With r2SCAN+rVV10, we obtain for C14H13IN2O3 [P-1] a first-neighbor distance r(C–I) of 2.10 Å.

With r²SCAN, we obtain for the Mössbauer hyperfine parameters of 121Sb in hexagonal Ca2Cu2SbP [P-6m2, #187] an isomeric shift of Sb referred to InSb of 2.31 mm/s, an antimony nuclear quadrupole coupling e²Qq of -1.95 mm/s, an antimony electric field gradient (V_zz) of 4.44 ×10²¹ V/m² and a η_Q(Sb) of 0.00.

With MACE-MPA-0 (machine-learned potential), we obtain for tetragonal CaAu3Ga intermetallic [I4mm, #107] a softest optical mode frequency at q = 0 (negative if unstable) of 32.55 cm⁻¹.

Calculations on C2/c LaNbO4(22-1) on Pnma YCuS2(001) with r2SCAN+rVV10 with HSE06 band edges yield a VBO (LaNbO4 − YCuS2) of -1.88 eV and a CBO (LaNbO4 − YCuS2) of 0.73 eV.

With DD-r2SCANH, we obtain for rhombohedral C3I3As3 [R-3c, #167] (at 3 GPa) a calculated smallest valence-to-conduction band gap at the same k-point of 1.795 eV.

With r2SCAN+U, we obtain for the (001) surface of BaMoOF4 [Pbcm] (ending in half a plane of O over F) a surface energy σ of 0.54 J m-2.

Calculations on SrAu2Se2 [I41/amd] with HSE yield a calculated minimum direct band gap of 2.50 eV, a calculated band gap including spin-orbit coupling of 2.05 eV and a calculated lowest direct energy gap with spin–orbit effects of 2.23 eV.

With MACE-MPA-0 (machine-learned potential), we obtain for orthorhombic Hf3Sc5In intermetallic [Imm2, #44] a Hill-averaged shear modulus G_H of 40.07 GPa, a polycrystalline Young's modulus (Hill) of 100.4 GPa, a Γ-point frequency of the computational cell's topmost phonon branch of 194.9 cm⁻¹, an excess enthalpy over a mechanical mixture of I4/mmm Sc8In and I4/mmm Hf8In of 29.00 meV/atom, a Voigt-Reuss-Hill Poisson ratio ν_VRH of 0.253 and a polycrystalline longitudinal elastic wave velocity v_l of 4.147 km/s.

With r²SCAN, we obtain for monoclinic Ba3Er2Cu2PtO10 [C2/m, #12] a single-axis rms displacement u_rms (Ba, 298 K) of 0.085 Å, a single-axis rms displacement u_rms (Er, 298 K) of 0.065 Å, a single-axis rms displacement u_rms (Cu, 298 K) of 0.072 Å, a single-axis rms displacement u_rms (Pt, 298 K) of 0.056 Å and a single-axis rms displacement u_rms (O, 298 K) of 0.085 Å.

Calculations on rhombohedral NaYO2 (sodium yttrium oxide) [R-3m, #166] with r²SCAN yield a m_h (∥ ab) of 3.0 mₑ and a hole effective mass along c of 3.6 mₑ.

Calculations on rhombohedral Ni6In intermetallic [R-3, #148] with HSE (remark: doubtful: the cell isn't fully relaxed) yield a magnetization M of 0.78 μ_B/atom.

Calculations on tetragonal SrCuIn6 intermetallic [P4/mmm, #123] with r²SCAN yield a Cu 3d orbital occupancy per atom of 9.7, a band center ε_3d − E_F of occupied Cu states of -3.34 eV, an In 5s orbital occupancy per atom of 1.1, a band center ε_5s − E_F of occupied In states of -5.95 eV, an In 5p orbital occupancy per atom of 2.2 and a band center ε_5p − E_F of occupied In states of -3.23 eV.

Calculations on monoclinic Al2PSb [C2/m, #12] (on the lattice of Ga2PSb) with HSE12s yield a calculated electronic band gap of 0.00 eV.

With r²SCAN, we obtain for monoclinic Cu2Ga2Se3S [C2, #5] (at 300 K) a cubic force at classical thermal amplitudes (% of harmonic) of 21, a four-phonon share of heat-carrying phonon scattering in per cent of 13 and a coherence contribution to lattice thermal conductivity in percent of 1.

Calculations on free carriers (electrons) in cubic PbZr3O4F6 [Fm-3m, #225] with HSE06+SOC yield a Seebeck coefficient at 900 K and a carrier concentration of 1e+18 cm⁻³ of -735 μV K⁻¹, a Seebeck coefficient at 900 K and a carrier concentration of 1e+19 cm⁻³ of -536 μV K⁻¹, a Seebeck coefficient at 900 K and a carrier concentration of 1e+20 cm⁻³ of -338 μV K⁻¹ and a Seebeck coefficient at 900 K and a carrier concentration of 1e+21 cm⁻³ of -133 μV K⁻¹.

Calculations on electrons in Sr3Bi2 [R-3] with r2SCAN+SOC (remark: The undoped crystal's own electrons and holes change the coefficient by 10 μV/K or more up to 10¹⁸ per cm³ at 300 K, up to 10¹⁹ at 600 K and up to 10²⁰ at 900 K, and the second set's often at heavier doping and lower temperature too. Those values, of which some even have their sign reversed, hang on the gap, and on giving electrons and holes the same relaxation time. r2SCAN usually makes a gap too narrow. HSE06 gives these bands a gap of 0.25 eV) yield a Seebeck coefficient at 300 K and a carrier concentration of 1e+18 cm⁻³ of -281 μV K⁻¹, a Seebeck coefficient at 300 K and a carrier concentration of 1e+19 cm⁻³ of -160 μV K⁻¹, a Seebeck coefficient at 300 K and a carrier concentration of 1e+20 cm⁻³ of -59 μV K⁻¹ and a Seebeck coefficient at 300 K and a carrier concentration of 1e+21 cm⁻³ of -38 μV K⁻¹.

Calculations on BaTe2 [I4/mcm] with r2SCAN+rVV10 yield a percent change in lattice parameter a per 1% change in volume of 0.29 and a linear strain along c (%) per 1% increase in volume of 0.42.

Calculations on orthorhombic barium yttrium silver telluride BaYAgTe3 [Cmcm, #63] with r2SCAN+SOC (remark: The undoped crystal's own electrons and holes change the coefficient by 10 μV/K or more up to 10¹⁸ per cm³ at 900 K, and the second set's often at heavier doping and lower temperature too. Those values hang on the gap, and on giving electrons and holes the same relaxation time. r2SCAN usually makes a gap too narrow. HSE06 gives these bands a gap of 1.09 eV) yield a Seebeck coefficient along a at zero doping and T = 600 K of -64 μV K⁻¹, a Seebeck coefficient along a at zero doping and T = 900 K of -108 μV K⁻¹, a Seebeck tensor component S_bb at 600 K without doping of 40 μV K⁻¹, a Seebeck tensor component S_bb at 900 K without doping of 41 μV K⁻¹, an intrinsic c-axis thermopower at 600 K of 361 μV K⁻¹ and an intrinsic c-axis thermopower at 900 K of 274 μV K⁻¹.

Calculations on tetragonal Sr4BiPO [I4mm, #107] (at 300 K) with r2SCAN+rVV10 yield a cubic force at classical thermal amplitudes (% of harmonic) of 17, a four-phonon share of heat-carrying phonon scattering in per cent of 21 and a coherence contribution to lattice thermal conductivity in percent of 10.

Calculations on La3Rh2Pd2Ge4 [Immm] with r²SCAN yield an average net Bader charge per La atom of 1.58 e, an average net Bader charge per Rh atom of -1.04 e, an average net Bader charge per Pd atom of -0.58 e and an average net Bader charge per Ge atom of -0.38 e.

Calculations on holes in hexagonal MoAl5 intermetallic [P6322, #182] with HSE06+SOC yield a Seebeck coefficient at 600 K and a carrier concentration of 1e+21 cm⁻³ of 3 μV K⁻¹.

Calculations on HfNiRhIr [Pmmm] with r²SCAN yield a local magnetic moment on Hf of -0.03 μ_B, a local magnetic moment on Ni of 0.29 μ_B, a local magnetic moment on Rh of 0.15 μ_B and a local magnetic moment on Ir of 0.09 μ_B.

Calculations on Ag2TiV2Te6 [C2/m] with r2SCAN+rVV10 yield a vanadium electric field gradient (V_zz) of -2.07 ×10²¹ V/m², a η_Q(V) of 0.47, a V NQCC (absolute value) of 2.60 MHz and a frequency of the uppermost V NQR line of 0.545 MHz.

With HSE, we obtain for trigonal MoSeS (molybdenum sulfide selenide) [P-3m1, #164] a calculated electronic band gap of 1.26 eV. When MoSeS (P3m1) is measured, the optical gap is 1.78 eV (film, 1 layer, 0 K, photoluminescence of the neutral exciton).